Cd3Zn3(BO3)4 (No. 146)
functional: r²SCAN shifted to the HSE06 gap
refractive index for 589 nm light polarised normal to the c axis: 1.82
refractive index for 589 nm light polarised parallel to the c-axis: 1.72

Ba3Zr2S7 (Cmcm)
functional: HSE06 hybrid DFT
calculated Eg^dir: 1.76 eV
measured: Ba3Zr2S7 (P42/mnm): band gap = 1.28 eV (single crystal, 295 K, photoluminescence peak)

tetragonal spinel CuMn2O4
functional: r²SCAN+U
ε2^inter(0.5 eV): 13
ε2^inter(0.75 eV): 9.3
ε2^inter(1 eV): 7.4
ε2^inter(1.25 eV): 7.0
ε2^inter(1.5 eV): 10
ε2^inter(2 eV): 5.8

GaAl2N3 (Cc), Al vacancy, site 4a at 0 0.25 0.5
functional: r²SCAN with HSE06 band edges
zero-phonon transition energy for electron capture by the q = -2 defect: 1.18 eV
E_rel (e⁻ capture at q = -2): 0.63 eV
average vibrational quantum for electron capture by a centre of charge -2: 75 meV
lower limit of the Huang-Rhys parameter for electron capture at q = -2: 8.3
classical ΔEb for nonradiative electron capture at charge -2: 0.12 eV
luminescence band maximum for radiative capture of an electron by the defect with charge -2: 0.55 eV

LiBi3O4Cl2 (Amm2)
functional: r2SCAN meta-GGA
effective mass of electrons: 0.49 m0

Nb2MoRh (001) (No. 123), terminated by half a layer of Rh, with Nb beneath
functional: r2SCAN meta-GGA
WF: 4.08 eV

IrZn4 (No. 15)
functional: r2SCAN meta-GGA
reflectivity for light of wavelength 450 nm: 48 %
reflectivity for light of wavelength 550 nm: 52 %
reflectivity for light of wavelength 633 nm: 53 %
reflectivity for light of wavelength 650 nm: 54 %

SrCaS2O8 (No. 148), +1.6% uniaxial strain along [0001]
functional: HSE06 hybrid DFT
mean atomic volume: 13.2 Å³/atom

bridgmanite (MgSiO3), silicon self-interstitial, in the growth that favours it most
functional: r²SCAN with HSE06 band edges
remark: further charges may be stable
defect formation energy at mid-gap: 6.52 eV

PrAl3Br12 (P3121)
functional: r²SCAN+rVV10
remark: 4f levels left out
E_hull: 12 meV atom⁻¹
theoretical density: 3.49 g/cm³

La2MgGa4Al3 (No. 115)
functional: r2SCAN meta-GGA
ħω_p: 3.89 eV
root mean square (RMS) electron velocity on the Fermi surface: 5.81 ×10⁵ m/s
bulk resistivity × electron mean free path: 21.7 ×10⁻¹⁶ Ω m²
min. plasma freq.: 3.11 eV
Drude plasma energy (maximum over directions): 4.23 eV
resistivity × MFP along the best axis: 19.6 ×10⁻¹⁶ Ω m²

hexagonal GaN(11-20) covered by 4H SiC(11-20), lattice match 2
functional: r²SCAN+rVV10
ideal work of separation: 4.34 J m⁻²
minimum atom–atom distance between film and substrate: 1.79 Å
potential step due to the interface dipole: 0.897 eV

LaFe2GeN (Cmcm)
functional: r2SCAN meta-GGA
number of 4s electrons per germanium atom in filled states: 1.4
Ge 4s-band center vs. EF (occupied states): -9.30 eV
number of 4p electrons per germanium atom in filled states: 3.3
Ge 4p-band center vs. EF (occupied states): -3.12 eV
number of 2p electrons per nitrogen atom in filled states: 4.1
N 2p-band center vs. EF (occupied states): -4.01 eV

Sr2ScRhO6 (No. 225)
functional: r2SCAN meta-GGA
ε2^inter(0.5 eV): 1.8
ε2^inter(0.75 eV): 0.35
ε2^inter(1 eV): 0.34
ε2^inter(1.25 eV): 1.1
ε2^inter(1.5 eV): 2.7
ε2^inter(2 eV): 3.7

ScInZnSe3 (No. 63)
functional: GGA-PBEsol
mean atomic volume: 23.4 Å³/atom

Sc4SeS3 (P63/mmc)
functional: r2SCAN meta-GGA
plasma frequency: 2.9 eV
root mean square electron velocity on the Fermi surface: 0.39 ×10⁶ m/s
spin-summed density of states at the Fermi energy: 0.39 per eV per atom
λep: 0.37
electron–phonon transport coupling constant λtr: 0.42
energy below which phonons contribute 50% of the transport coupling constant λtr: 19 meV

ScCu4Si2 (No. 166)
functional: r2SCAN meta-GGA
ε2^inter(0.5 eV): 68
ε2^inter(0.75 eV): 47
ε2^inter(1 eV): 30
ε2^inter(1.25 eV): 20
ε2^inter(1.5 eV): 15
ε2^inter(2 eV): 6.7

Y3Ag4Al4 (No. 71)
functional: r2SCAN meta-GGA
Y 4d partial density of states at the Fermi level per eV per Y atom: 0.92
Ag 4d partial density of states at the Fermi level per eV per Ag atom: 0.067
Al 3p partial density of states at the Fermi level per eV per Al atom: 0.40

Cu2MnGeS4 (Pmn21), neutral Ge vacancy, 32-atom cell
functional: r2SCAN meta-GGA
total magnetic moment per cell: 16 μ_B
maximum site-projected spin moment: 4.123 μ_B

Ba2NbF8 (Cm)
functional: r2SCAN meta-GGA
remark: without LO-TO splitting
top zone-centre optical mode: 582 1/cm

TlMnSbTe3 (No. 11)
functional: r²SCAN+rVV10
highest spin moment in any atom-centred sphere: 4.26 μ_B

Fe0.25Ni0.75WO4 (No. 13), random solid solution
functional: r²SCAN+U
mean Ni–O NN distance: 2.07 Å
mean Fe–O NN distance: 2.11 Å

CaGeSBr (No. 164)
functional: r²SCAN+rVV10
compression modulus: 28 GPa

Na3Ce2AcTe6 (No. 12)
functional: r²SCAN+rVV10 shifted to the HSE06 gap
calculated absorption onset energy minus bandgap: 1.22 eV
lowest photon energy with direct absorption coefficient α_dir ≥ 10 μm⁻¹: 3.74 eV
α_dir(589 nm): 0.00 per μm
ideal solar cell efficiency for a 0.5 μm thick absorber with direct absorption only: 4.5 %